formula & space group & functional & remark & μ$_{spin}$(Cr) [μB] & lab value \\
\hline
spinel magnesium chromite & - & PBE+D3 & - & 2.33 & ordered moment 2.2 μB (spinel, for Cr) \\
chromous chloride (CrCl$_2$) & Pnnm & revPBE+D3 & D3 may have made this false & 3.30 & ordered moment 3.68 μB (for Cr, 4.2 K) \\
chromium difluoride (CrF$_2$) & P2$_1$/c & revPBE+D3 & D3 may have made this false & 3.02 & ordered moment 4 μB (distorted rutile, for Cr) \\
corundum-type chromic oxide & - & r2SCAN+D3 & - & 2.34 & ordered moment 2.76 μB (corundum, for Cr, extrapolated to 0 K) \\
Cr$_2$K$_3$P$_3$S$_{12}$ & P2$_1$/c & HSE06 hybrid DFT & it relaxed far from the starting structure & 2.81 & - \\
ZnCr2Se4 & Fd-3m & vdW-DF3-opt2 & - & 2.80 & ordered moment 3 μB (for Cr, 4.2 K) \\
orthorhombic samarium chromite & - & r2SCAN meta-GGA & 4f moments left out & 2.34 & - \\
cadmium chromium selenide spinel & - & HSEsol & - & 3.00 & - \\